RbTlCu2I4 in I222
functional: HSE06
formation energy from the elements: -0.8 eV/atom

CuScO2 in Fdd2
functional: MACE-MPA-0 (machine-learned potential)
formation energy from the elements: -2.3 eV/atom

cubic B6H6K2 in Fm-3m
functional: r²SCAN
formation energy from the elements: -0.4 eV/atom

tetragonal FeNi6Sn in P4/mmm
functional: PBEsol
formation energy from the elements: -0.1 eV/atom

tetragonal GeP4PbZn2 in I-4
functional: PBEsol
formation energy from the elements: -0.1 eV/atom

cubic Ir7Sc4Si6 in Im-3m
functional: r²SCAN
formation energy from the elements: -1.1 eV/atom

tetragonal OSc2 in I41/amd
functional: r²SCAN
formation energy from the elements: -2.1 eV/atom

hexagonal NiO3Sr in P63mc
functional: r²SCAN+U
formation energy from the elements: -1.9 eV/atom

orthorhombic AsSb3Sr8 in Amm2
functional: PBEsol
formation energy from the elements: -0.9 eV/atom

cubic AsF6Na in Fm-3m
functional: r²SCAN
formation energy from the elements: -2.6 eV/atom

orthorhombic BY3 in Cmcm
functional: r²SCAN
formation energy from the elements: -0.1 eV/atom

cubic Ag2AlCl6Na in Fm-3m
functional: PBEsol+D3(BJ)
remark: doubtful: it includes the strain energy of another functional's geometry
formation energy from the elements: -1.0 eV/atom

triclinic C9H16ClNO5 in P-1
functional: r²SCAN+rVV10
formation energy from the elements: -0.5 eV/atom

rhombohedral Ba4HfMn3O12 in R-3m
functional: r²SCAN+U
formation energy from the elements: -2.9 eV/atom

Ti4IrZn in P4/mmm
functional: PBEsol
formation energy from the elements: -0.4 eV/atom

MgTaCu2 in Pmmm
functional: r²SCAN
formation energy from the elements: 0.1 eV/atom

monoclinic Mn2O7W in P21
functional: r²SCAN+U+rVV10
formation energy from the elements: -2.0 eV/atom

Ga3SbAs2 in Cc
functional: r²SCAN+rVV10
formation energy from the elements: -0.3 eV/atom

monoclinic ZrO2 in P21/c
functional: PBE
formation energy from the elements: -3.4 eV/atom
measured: formation enthalpy -261.5 kcal/mol (monoclinic, 298 K)

RhC6N6H3 in P-31m
functional: r²SCAN
formation energy from the elements: 0.2 eV/atom

hexagonal CuSe
functional: revPBE+D3
formation energy from the elements: 0.0 eV/atom
measured: formation enthalpy -39.6 kJ/mol (at 298 K, by calorimetry)

hexagonal Nb3S6W in P6322
functional: r²SCAN
formation energy from the elements: -1.1 eV/atom

tetragonal BKN2Na2 in I4/mmm
functional: r²SCAN
formation energy from the elements: -0.7 eV/atom

hexagonal GaLaPt2 in P63/mmc
functional: r²SCAN
formation energy from the elements: -1.1 eV/atom